Computed values

We ran r2SCAN+U on nickelous chloride (space group Fd-3m) and found that its maximum magnetic moment on an individual atom is 1.67 Bohr magnetons, its μ0M is 0.38 T and its energy gain of the FM state over the most stable alternative spin configuration is 3 meV per magnetic atom. Experiment gives NiCl2 (R-3m) an ordered moment of 2.11 μB (for Ni).
We ran PBE on Pb2BF7 (space group Cc) and found that its cell volume per atom is 20.0 Å^3/atom.
We ran HSE06 on Ca2CdSb2 (space group Cmc21) and found that its cell volume per atom is 30.1 Å^3/atom. When Ca2CdSb2 (Pnma) is measured, the volume is 29.25 Å³/atom (120 K, diffraction).
When InLuPbS4 (space group Pnma) is calculated with r²SCAN, the ρ is 6.45 g/cc, the energy above the convex hull of competing phases is 3 meV atom⁻¹ and the E_coh per atom is 4.35 eV per atom.
We ran HSE06 on TaCuAg2Te4 (space group P-42m) and found that its computed smallest direct gap is 2.23 eV.
We ran r²SCAN on a neutral As vacancy (site 4 of 5) in Ga2In3As5 (space group Cm) (40-atom cell) and found that its avg. 1NN radial relaxation around the defect (+ outward, − inward) is -0.126 Å and its maximum displacement of a host atom from its unrelaxed position is 0.774 Å.
We ran LAK on B2 IrY (space group Pm-3m) and found that its ΔHf is -0.96 eV per atom. Experimentally, it has a formation enthalpy of -132 kJ/mol (powder, direct synthesis calorimetry at 1473 K).
We ran SCAN on LaYS2 (space group P4/mmm) and found that its DOS within ~0.4 eV of EF is 0.489 states/eV per atom and its LaS–YS mixing energy (Fm-3m endmembers as reference) is 49.29 meV atom⁻¹.
When NiSiS (space group Pca21) is calculated with HSE06, the computed smallest direct gap is 1.19 eV.
We ran r²SCAN on Al3ScO6 (space group P1) (remark: without LO-TO splitting) and found that its top zone-centre optical mode is 905 cm-1.
We ran PBEsol on Pt2ZrSi2 (space group I4/mmm) and found that its softest optical mode frequency at q = 0 (negative if unstable) is -58.45 cm-1.
We ran HSEsol on Ag2TeS3 (space group Cc) and found that its total magnetic moment per atom is 0.00 μ_B/atom.
When AgIO3 (space group P21/c) is calculated with r²SCAN, the ρ is 6.00 g/cc and the E_coh per atom is 2.82 eV per atom. Experiment gives AgIO3 (orthorhombic, Pca21) a density of 5.89 g/cm³.
When TaLaF8 (space group P422) is calculated with r²SCAN, the total magnetic moment per atom is 0.00 μ_B/atom.
When InBSb2 (space group R3m) is calculated with AM05 (remark: doubtful), the average band velocity magnitude at EF is 4.508 10⁵ m/s.
We ran r2SCAN+rVV10 on Lu5Ir2 (space group C2/c) and found that its ρ is 12.57 g/cc, its energy above the convex hull of competing phases is -9 meV atom⁻¹, its E_coh per atom is 6.18 eV per atom and its density of states at the Fermi level is 0.75 per eV per atom.
When BaSe2 (space group I4/mcm) is calculated with r2SCAN+rVV10, the CBM effective mass is 0.47 m_0.
We ran HSE06@PBE on common salt (ε_[110] = +1.6%, uniaxial) and found that its computed energy gap is 6.41 eV. When unstrained NaCl (Fm-3m) is measured, the band gap is 8.97 eV.
When Sr2RhH6 (space group Fm-3m) is calculated with phonons alone in r2SCAN, at 300 K, the electronic mean free path ℓ at T = 300 K calculated with r²SCAN is 22.2 nm.
We ran PBEsol on CuLaO3 (space group R-3c) and found that its ΔHf is -2.08 eV per atom.
When BiAuBa (space group P6_3/mmc) is calculated with r²SCAN, the ρ is 9.10 g/cc, the E_coh per atom is 3.51 eV per atom and the density of states at the Fermi level is 0.04 per eV per atom.
When InGaAlAs3 (space group P3m1) is calculated with LDA, the ΔHf is -0.32 eV per atom.
When MnFeAl4 (space group F222) is calculated with r²SCAN, the ρ is 4.42 g/cc, the E_coh per atom is 3.90 eV per atom and the density of states at the Fermi level is 0.335 per eV per atom.
We ran r2SCAN+D3(BJ) on BN (space group P63/mmc) and found that its computed smallest valence-to-conduction band gap at the same k-point is 5.697 eV. In experiments on BN (hexagonal (layered), P63/mmc), the smallest direct gap is 6.42 eV (film, 300 K, photocurrent excitation spectroscopy).
When TaCsSe5 (space group P2_1) is calculated with HSE06, the computed smallest direct gap is 1.32 eV.
We ran r²SCAN on Mn2MgBa3O6 (space group C2) and found that its cell volume per atom is 17.1 Å^3/atom.
We ran r²SCAN on Nb3SnH2 (space group P42/mmc) and found that its ω_max(Γ) without LO-TO splitting is 1576 cm-1, its wavenumber of the softest optical phonon is 94 cm-1 and its frequency of H vibrating in phase with its periodic images is 1291 cm-1.
We ran r²SCAN on cesium metatantalate (space group R3m) and found that its cell volume per atom is 14.8 Å^3/atom.
We ran r²SCAN on Ru4BaKAs4 (space group Cmmm) and found that its ΔHf is -0.66 eV per atom.
We ran RPBE on BiAuPd6(111) surface (space group Fm-3m) and found that its oxygen adsorption energy calculated with the RPBE functional is 1.80 eV, its RPBE-calculated adsorption energy E_ads for OH is 0.92 eV and its RPBE adsorption energy difference ΔE_O − ΔE_OH is 0.88 eV.
When CuAlSi2As4 (space group I-4) (temperature: 300, carriers: holes, doping: 18) is calculated with r²SCAN, the Fröhlich scattering fraction for holes in the impurity-free crystal at 300 K is 71 %, the polar optical phonon scattering rate of holes in the pure crystal at 300 K is 5.7 per ps, the DP constant for holes is 1.9 eV, the electronic dielectric constant supplied to AMSET is 12.0, the low-frequency dielectric constant used as input to AMSET is 13.3 and the effective PO phonon energy ħω_PO is 41 meV.
We ran r2SCAN+rVV10 on H3PO2 (space group Cmc2_1) and found that its E_nonpolar − E_polar is 3.9 meV atom⁻¹ and its barrier height ΔE for switching the polarization from +P to −P is 3.9 meV atom⁻¹.